Task: estimate the r²SCAN+rVV10 result for C12H8MnN6O5 (P-1, #2).
Answer: energy above hull (E_hull) 229 meV per atom, cohesive energy E_c 5.27 eV/atom and ρ_calc 1.96 g/cm3

Q: What does GGA-PBEsol give for GaSiO3 (P-31m, #162) (+0.75% shear strain between [0001] and [11-20])?
A: The min. optical phonon freq. at Γ (imag. as negative) is 182.6 cm⁻¹, the direction-averaged optical dielectric constant is 3.553 and the direction-averaged n(0) is 1.885.

Q: What does r²SCAN+rVV10 give for the SiTe2 (0001)/BaNiO3 (10-10) interface?
A: The closest atomic contact across the interface is 3.48 Å and the potential step due to the interface dipole is 0.816 eV.

Task: estimate the r²SCAN result for CaEu(OH)2Br2 (P3m1, #156).
Answer: calculated VBM–CBM gap 0.9 eV

Q: What does r²SCAN give for CuAu3Zn (C2/c)?
A: The Zn quadrupolar coupling magnitude is 4.04 MHz and the frequency of the uppermost Zn NQR line is 1.14 MHz.

Q: What does GGA-PBEsol give for fluorite-type platinum dialuminide (Fm-3m, #225) (-1.2% uniaxial strain along [001])?
A: The min. optical phonon freq. at Γ (imag. as negative) is 238.7 cm⁻¹.

Q: What does r²SCAN+rVV10 give for Bi6SnTe10 (R-3m)?
A: The CBM effective mass is 0.25 m₀.

Task: estimate the HSE06+D3(BJ) result for P(S) (site 1 of 2) in ordered InTe0.125S0.25Se0.625 (P3m1, #156) (1 in 6) (remark: doubtful).
Answer: net spin magnetization integrated over the cell 0.993 Bohr magnetons and maximum site-projected spin moment 0.223 Bohr magnetons

Task: estimate the GGA-PBEsol result for CsN3 (R-3m).
Answer: min. optical phonon freq. at Γ (imag. as negative) 99.48 cm⁻¹, direction-averaged optical dielectric constant 2.331, direction-averaged n(0) 1.527 and Δn (n_e − n_o) 0.355

Q: What does r²SCAN give for KBe2BO3F2 (R32, #155) (-1.5% biaxial strain in the (10-10) plane)?
A: The min. optical phonon freq. at Γ (imag. as negative) is 77.23 cm⁻¹, the direction-averaged optical dielectric constant is 2.167 and the direction-averaged n(0) is 1.472.
In the lab, unstrained KBe2BO3F2 (R32) shows a refractive index of 1.4044 (at 400 nm, along c).

Task: estimate the r²SCAN result for NaZnP (P4/nmm, #129) (remark: without LO-TO splitting).
Answer: highest Γ-point phonon frequency 301 cm⁻¹

Q: What does r²SCAN give for Ti2SnN (P63/mmc)?
A: The bulk modulus B is 141 GPa.

Q: What does r²SCAN give for La3PdAg (P-1, #2)?
A: The La 5d electron count per atom (filled states) is 2.2, the centre of gravity of the occupied La 5d states with respect to the Fermi energy is -1.45 eV, the La 4f electron count per atom (filled states) is 0.1, the centre of gravity of the occupied La 4f states with respect to the Fermi energy is -1.60 eV, the Pd 4d electron count per atom (filled states) is 9.1 and the centre of gravity of the occupied Pd 4d states with respect to the Fermi energy is -3.59 eV.

Task: estimate the r²SCAN result for CdSc2Zr (P4/mmm) (+2.25% biaxial strain in the (001) plane).
Answer: unit-cell parameter a 3.372 Å, unit-cell edge length c 8.190 Å, ρ_calc 5.234 g/cm3, avg. NN distance r_NN 3.117 Å, shortest Zr–neighbor distance in the first coordination shell 3.197 Å and first-shell Zr bond distance (max.) 3.372 Å

Task: estimate the r²SCAN result for NiRhCu2 (C2/m, #12).
Answer: nearest-neighbour spacing d(Cu–Cu) 2.51 Å, nearest-neighbour bond length d(Ni–Cu) 2.53 Å and nearest-neighbour bond length d(Ni–Rh) 2.55 Å

Task: estimate the r²SCAN+rVV10 result for RbMnZrSe3 (Cmcm).
Answer: formation energy per atom -1.4 eV/atom